Simulation summary

Q: What does DFT-HSE06 give for Ca1 O6 W2 (space group No. 12)?
A: The largest unsigned sphere-projected magnetic moment among tungsten sites is 0.44 Bohr magnetons.

Task: estimate the DFT-HSE06 result for Cl6 Cs1 Mn1 Sb1 (space group No. 149).
Answer: largest unsigned sphere-projected magnetic moment among manganese sites 4.51 Bohr magnetons

Task: estimate the DFT-HSE06 result for NH4VO(PO4)·H2O (space group No. 4).
Answer: largest unsigned sphere-projected magnetic moment among vanadium sites 0.72 Bohr magnetons

Task: estimate the DFT-HSE06 result for Lu1 O3 V1 (space group No. 62).
Answer: largest unsigned sphere-projected magnetic moment among vanadium sites 1.52 Bohr magnetons
In experiments on it, the ordered moment is 1.2 μB (single crystal, for V, single-crystal neutron diffraction and spherical neutron polarimetry).

Task: estimate the DFT-HSE06 result for Al1 Co3 O6 (space group No. 12).
Answer: largest unsigned sphere-projected magnetic moment among cobalt sites 2.85 Bohr magnetons and largest unsigned sphere-projected magnetic moment among oxygen sites 0.39 Bohr magnetons

Q: What does DFT-HSE06 give for B1 Fe1 H5 N1 O9 P2 (space group No. 14)?
A: The largest unsigned sphere-projected magnetic moment among iron sites is 4.08 Bohr magnetons.

Q: What does DFT-HSE06 give for Ba1 F6 Mg1 V1 (space group No. 163)?
A: The largest unsigned sphere-projected magnetic moment among vanadium sites is 2.28 Bohr magnetons.

Q: What does DFT-HSE06 give for Ce1 Cr1 O6 Sr2 (space group No. 14)?
A: The largest unsigned sphere-projected magnetic moment among chromium sites is 1.70 Bohr magnetons.

Task: estimate the DFT-HSE06 result for F12 K1 Na4 Pd3 (space group No. 204).
Answer: largest unsigned sphere-projected magnetic moment among palladium sites 0.21 Bohr magnetons

Task: estimate the DFT-HSE06 result for orthorhombic europium manganite.
Answer: largest unsigned sphere-projected magnetic moment among europium sites 6.08 Bohr magnetons and largest unsigned sphere-projected magnetic moment among manganese sites 3.38 Bohr magnetons

Task: estimate the DFT-HSE06 result for corkite (PbFe3(PO4)(SO4)(OH)6).
Answer: largest unsigned sphere-projected magnetic moment among iron sites 4.06 Bohr magnetons

Q: What does DFT-HSE06 give for titanium monoxide (space group No. 1)?
A: The largest unsigned sphere-projected magnetic moment among titanium sites is 1.02 Bohr magnetons.

Q: What does DFT-HSE06 give for Fe1 Ge1 Mg1 O4 (space group No. 74)?
A: The largest unsigned sphere-projected magnetic moment among iron sites is 3.48 Bohr magnetons.

Task: estimate the DFT-HSE06 result for ordered K1.5Na0.5NO3 (space group No. 164).
Answer: largest unsigned sphere-projected magnetic moment among nitrogen sites 0.28 Bohr magnetons and largest unsigned sphere-projected magnetic moment among oxygen sites 0.10 Bohr magnetons

Task: estimate the DFT-HSE06 result for BaCo2Sn4O11 (space group C2/c).
Answer: largest unsigned sphere-projected magnetic moment among cobalt sites 2.62 Bohr magnetons

Task: estimate the DFT-HSE06 result for Cl6 Cu2 Rb2 Tl1 (space group No. 2).
Answer: largest unsigned sphere-projected magnetic moment among copper sites 0.41 Bohr magnetons

Task: estimate the DFT-HSE06 result for Fe1 Ni3 O16 P4 (space group No. 6).
Answer: largest unsigned sphere-projected magnetic moment among iron sites 4.01 Bohr magnetons, largest unsigned sphere-projected magnetic moment among nickel sites 1.14 Bohr magnetons and largest unsigned sphere-projected magnetic moment among oxygen sites 0.11 Bohr magnetons

Task: estimate the DFT-HSE06 result for H1 Mn3 O6 (space group No. 8).
Answer: largest unsigned sphere-projected magnetic moment among manganese sites 3.27 Bohr magnetons

Q: What does DFT-HSE06 give for Ag2 Cl5 Cu2 (space group No. 11)?
A: The largest unsigned sphere-projected magnetic moment among copper sites is 0.38 Bohr magnetons.

Q: What does DFT-HSE06 give for Cs4 F3 O2 (space group No. 15)?
A: The largest unsigned sphere-projected magnetic moment among oxygen sites is 0.31 Bohr magnetons.

Task: estimate the DFT-HSE06 result for Ce6 O12 Pa1 (space group No. 148).
Answer: largest unsigned sphere-projected magnetic moment among cerium sites 0.78 Bohr magnetons

Task: estimate the DFT-HSE06 result for Cl8 Co2 K1 Pb1 (space group No. 148).
Answer: largest unsigned sphere-projected magnetic moment among cobalt sites 2.63 Bohr magnetons, largest unsigned sphere-projected magnetic moment among chlorine sites 0.12 Bohr magnetons and largest unsigned sphere-projected magnetic moment among lead sites 0.12 Bohr magnetons

Q: What does DFT-HSE06 give for Cl3 Cr1 Hg1 (space group No. 148)?
A: The largest unsigned sphere-projected magnetic moment among chromium sites is 2.78 Bohr magnetons.

Q: What does DFT-HSE06 give for B1 Cr1 Mg1 O4 (space group No. 62)?
A: The largest unsigned sphere-projected magnetic moment among chromium sites is 2.44 Bohr magnetons.